Calculated properties

We ran r2SCAN on rhombohedral GaAl3N4 (space group R3m) (biaxially strained by -2% in the (0001) plane) and found that its cell volume per atom is 10.3 Å³/atom.
When Mn3ReN4 (space group P-43m) is calculated with r2SCAN, the cell volume per atom is 12.0 Å³/atom.
When monoclinic Li2InGaO4 (space group P2/m) is calculated with r2SCAN, the cell volume per atom is 9.9 Å³/atom.
When hexagonal Cs2NaGaF6 is calculated with r2SCAN, the cell volume per atom is 16.9 Å³/atom.
When hexagonal Co3Pd (space group P6_3/mmc) (ferromagnetic) is calculated with r2SCAN, the cell volume per atom is 11.9 Å³/atom.
When InGaHf3N3SeBr (space group P-3) is calculated with r2SCAN+rVV10, the cell volume per atom is 17.8 Å³/atom.
When AuIn2 (space group I4/mcm) is calculated with PBEsol, the cell volume per atom is 21.7 Å³/atom. When AuIn2 (Fm-3m) is measured, the volume is 22.91 Å³/atom (diffraction).
We ran PBEsol on orthorhombic Ir2In2B (space group Immm) (under 3 GPa) and found that its cell volume per atom is 15.4 Å³/atom.
We ran r2SCAN+D3(BJ) on nevskite (bismuth monoselenide) (space group P-3m1) (+0.75% strain applied along the [1-100] axis) and found that its cell volume per atom is 30.0 Å³/atom. Experimentally, unstrained BiSe (Fm-3m) has a volume of 26.87 Å³/atom (diffraction).
We ran PBEsol on orthorhombic Mn3P (space group Cmcm) (-2.4% strain applied along the [010] axis) and found that its cell volume per atom is 11.0 Å³/atom. Experiment gives unstrained Mn3P (I-4) a volume of 12.13 Å³/atom (diffraction).
When tetragonal AgGaGeSe4 (space group I-4) (+2.4% strain applied along the [100] axis) is calculated with HSE06, the cell volume per atom is 26.0 Å³/atom.
When olivine-type Mn2SiS4 is calculated with r2SCAN, the cell volume per atom is 19.7 Å³/atom. Measurements on it find a volume of 20.00 Å³/atom (diffraction).